Simulation summary

r2SCAN gives LiReF8 in P4/nnc, no. 126 a mass density of 4.75 g cm⁻³, an E_compound − E_competing phases of 86 meV/atom and an E_coh per atom of 3.96 eV/atom. r²SCAN+rVV10 predicts that Ba2(OH)4·3H2O in Pm, no. 6 has a mass density of 3.52 g cm⁻³, an E_compound − E_competing phases of 34 meV/atom and an E_coh per atom of 4.05 eV/atom. r²SCAN+rVV10 gives CePH in P63/mmc, no. 194 a magnetic moment per atom of 0.00 μ_B/atom. r²SCAN+rVV10 gives KI5O13 in C2, no. 5 a mass density of 4.93 g cm⁻³ and an E_coh per atom of 2.84 eV/atom. r²SCAN+U predicts that Li3MoO4 in Pc, no. 7 has a maximum local magnetic moment of 0.47 Bohr magnetons, a saturation magnetisation μ_0M_s of 0.16 T and an energy advantage of parallel spin alignment over the best alternative arrangement of 1 meV per magnetic atom. r2SCAN predicts that LiPtIn2 in Fm-3m has a flat-surface solar absorptance of 35 %, a plasmonic figure of merit −ε′/ε″ at 633 nm of 0.00, a reflectance at 633 nm of 38 %, a luminous transmittance in daylight (10 nm film) of 32 %, a reflectance difference between polarizations at 633 nm of 0 points and a second-highest principal plasma energy divided by the highest of 1. r2SCAN gives YAuSi in P-6m2, no. 187 a formation energy from the elements of -0.91 eV/atom. r2SCAN predicts that BaVS3 in Fdd2, no. 43 has a formation energy from the elements of -1.55 eV/atom. HSE06+D3 predicts that Ta3O7F in Cmm2, no. 35 has a formation energy from the elements of -2.96 eV/atom. r²SCAN+rVV10 predicts that cubic InN has a mass density of 6.91 g cm⁻³, an E_compound − E_competing phases of 13 meV/atom and an E_coh per atom of 3.86 eV/atom. Measurements on it find a density of 6.97 g/cm³ (cubic, X-ray). Measurements on InN (P63mc) find a cohesive energy of 3.86 eV per atom (heats of formation). r2SCAN predicts that Mn2Ni2GeSe in P-4m2, no. 115 has a volume per atom of 14.9 Å^3/atom. a learned potential, on a structure that the potential relaxed and DFT didn't predicts that CaPt2Hg in P4/mmm, no. 123 has an equilibrium volume V_0 from ML force field relaxation only (no DFT relaxation) of 17.89 Å^3/atom, a formation energy from a machine-learning potential on its own relaxed structure without DFT relaxation of -0.522 eV/atom and a MLIP energy above competing phases (MLIP-relaxed structure, no DFT relaxation) of 152 meV/atom. r²SCAN+U+rVV10 predicts that K2NiF4-type La2NiO4 has a maximum local magnetic moment of 1.59 Bohr magnetons, a saturation magnetisation μ_0M_s of 0.00 T and an energy advantage of parallel spin alignment over the best alternative arrangement of -144 meV per magnetic atom. When La2NiO4 (P42/ncm) is measured, the ordered moment is 1.7 μB (for Ni, roughly). r²SCAN linear response gives K2UTcO6 in Fm-3m (transition: Néel) a paramagnetic Curie temperature θ_p from linear-response theory of -266 K. HSE (33% exact exchange) defect energies in mass action gives zinc-doped GaAs with a dopant concentration of 10^16.8 cm⁻³, grown at 760 °C and anion share 0.5 a log10 of the hole concentration in cm⁻³ of 16.78, a log10 of the solubility limit in cm⁻³ of 19.85 and a supersaturation expressed as a chemical potential difference of -1.26 eV. MACE-MPA-0 (machine-learned potential) gives Al2GaN3 in Immm, no. 71 a formation energy from the elements of -0.82 eV/atom. PBE gives HfZrTi2O8 in Pm, no. 6 (under biaxial strain of +0.8% in the (001) plane) a theoretical E_g^dir of 3.353 eV. PBEsol gives PtRhCu2 in I-4m2, no. 119 an intraband plasma energy for polarisation parallel to the basal plane of 4.257 eV, a c-axis Drude plasma frequency of 3.459 eV, a product of resistivity and electron mean free path, averaged over directions of 9.524 10⁻¹⁶ Ω m², a product of resistivity and electron mean free path in the ab plane of 8.570 10⁻¹⁶ Ω m², a ρ × λ parallel to the c axis of 12.25 10⁻¹⁶ Ω m² and a ν_VRH of 0.359. HSE06+D3 predicts that Au2WSe4 in I-42m, no. 121 has a magnetic moment per atom of 0.00 μ_B/atom. vdW-DF3-opt2 predicts that La2TeBr2 in R-3m, no. 166 has an energy per unit area required to peel a layer from the bulk of 13.6 meV/Å^2. r²SCAN, for the best-conducting or the mean polarisation gives Li12BaSn in Fm-3c, no. 226 a ħω_p of the lowest plasmon (most conductive polarisation or polarisation average) of 8.33 eV. PBE predicts that MgCN2 in R-3m, no. 166 has a volume per atom of 11.3 Å^3/atom. r2SCAN predicts that Sm2Al6H in Amm2 (remark: 4f moments left out) has a magnetic moment per atom of 0.00 μ_B/atom. r2SCAN predicts that Nb in Im-3m, no. 229 has a volume per atom of 18.3 Å^3/atom. In experiments on Nb (Im-3m), the volume is 17.98 Å³/atom (diffraction). r2SCAN predicts that β-ZrI2 has a vertical energy spacing from the valence band edge to the next band below of 0.45 eV, a closest approach in energy of the next band to the lowest conduction band in the vicinity of the CBM of 0.00 eV, a closest approach in energy of the top valence band to the next lower band around the VBM of 0.20 eV, a r2SCAN mean effective mass m* of the heavier carrier type of 1.02 m₀ and a r2SCAN contrast between electron and hole directions of 12.3. r²SCAN+U predicts that LiAgFe2O4 in P-3m1, no. 164 has a volume per atom of 10.8 Å^3/atom. PBEsol+DMFT at 600 K with a fixed double counting predicts that Co2IrPd2 in I4/mmm, no. 139 (double counting: fixed, kelvin: 600) has a minimum of the magnetic-ion character at the VBM and at the CBM (DMFT, 0 if gapless or if the gap is set by a wide band) of 0.0 %. r2SCAN predicts that Pd3Al7 in Im-3m, no. 229 has a magnetic moment per atom of 0.00 μ_B/atom. rigid-ion Morse (force field) predicts that MgCaO2 in R-3m, no. 166 has a lowest Γ-point phonon frequency excluding acoustic modes (imaginary reported as negative) of 194.0 cm-1. PBE predicts that alpha-MoSi2 in I4/mmm has a volume per atom of 13.6 Å^3/atom. As measured, MoSi2 (I4/mmm) has a volume of 13.42 Å³/atom (diffraction). VASP (PBEsol, Makov-Payne) predicts that fourfold F beside Ti in Y2O3 at Δμ(O) = −4.5 eV (remark: Fermi level 2 eV below the conduction edge) has a defect formation energy (DFE) of -2.79 eV. HSE06 predicts that CuMg2IBr4 in P21/m, no. 11 has a theoretical E_gap of 3.24 eV.